Calculated properties

r²SCAN run on B3 aluminum phosphide (AlP) finished: equilibrium volume at 300 K = 20.69 Å3/atom, mass density at 300 K = 2.33 g/cc, static bulk modulus B0 = 91 GPa, bulk modulus B at 0 K = 89 GPa, bulk modulus B at 300 K = 89 GPa, Cp(300 K) = 41.0 J/(mol K); vs lab value: density = 2.4 g/cm³ (cubic, 300 K), bulk modulus = 95 GPa, heat capacity = 42.04 J/(mol K) (298.15 K)
r²SCAN run on Sc2SeS2 [Immm] finished: equilibrium volume at 300 K = 23.07 Å3/atom, mass density at 300 K = 3.35 g/cc, static bulk modulus B0 = 58 GPa, bulk modulus B at 0 K = 57 GPa, bulk modulus B at 300 K = 57 GPa, Cp(300 K) = 115.0 J/(mol K)
r²SCAN run on zinc-blende boron phosphide (BP) [F-43m, no. 216] finished: equilibrium volume at 300 K = 11.79 Å3/atom, mass density at 300 K = 2.94 g/cc, static bulk modulus B0 = 170 GPa, bulk modulus B at 0 K = 165 GPa, bulk modulus B at 300 K = 165 GPa, Cp(300 K) = 29.2 J/(mol K); vs lab value: volume = 11.68 Å³/atom (diffraction), density = 2.97 g/cm³ (cubic), bulk modulus = 174 GPa (zinc blende, powder, 300 K, XRD in diamond anvil cell), heat capacity = 29.6 J/(mol K) (300 K)
r²SCAN run on ilmenite-type ZnGeO3 [R-3] finished: equilibrium volume at 300 K = 9.98 Å3/atom, mass density at 300 K = 6.19 g/cc, static bulk modulus B0 = 191 GPa, bulk modulus B at 0 K = 184 GPa, bulk modulus B at 300 K = 180 GPa, Cp(300 K) = 93.5 J/(mol K)
r²SCAN run on L12-ordered CoPt3 finished: equilibrium volume at 300 K = 14.63 Å3/atom, mass density at 300 K = 18.27 g/cc, static bulk modulus B0 = 242 GPa, bulk modulus B at 0 K = 239 GPa, bulk modulus B at 300 K = 232 GPa, Cp(300 K) = 100.4 J/(mol K); vs lab value: volume = 14.06 Å³/atom (diffraction)
r²SCAN run on Ca6HfO8 [Fm-3m, no. 225] finished: equilibrium volume at 300 K = 14.62 Å3/atom, mass density at 300 K = 4.14 g/cc, static bulk modulus B0 = 109 GPa, bulk modulus B at 0 K = 106 GPa, bulk modulus B at 300 K = 104 GPa, Cp(300 K) = 314 J/(mol K)
r²SCAN run on LiNbO3-type lithium tantalate (LiTaO3) finished: equilibrium volume at 300 K = 10.68 Å3/atom, mass density at 300 K = 7.33 g/cc, static bulk modulus B0 = 133 GPa, bulk modulus B at 0 K = 126 GPa, bulk modulus B at 300 K = 123 GPa, Cp(300 K) = 96.5 J/(mol K); vs lab value: volume = 10.57 Å³/atom (293 K, diffraction), density = 7.45 g/cm³ (trigonal, single crystal, 298 K), bulk modulus = 125.9 GPa (single crystal, 298 K, constant E, Reuss value from measured single-crystal elastic constants), heat capacity = 102 J/(mol K) (single crystal)
r2SCAN+rVV10 run on ScSb3Te6 [R-3m, no. 166] finished: equilibrium volume at 300 K = 32.81 Å3/atom, mass density at 300 K = 5.95 g/cc, static bulk modulus B0 = 28 GPa, bulk modulus B at 0 K = 27 GPa, bulk modulus B at 300 K = 24 GPa, Cp(300 K) = 247 J/(mol K)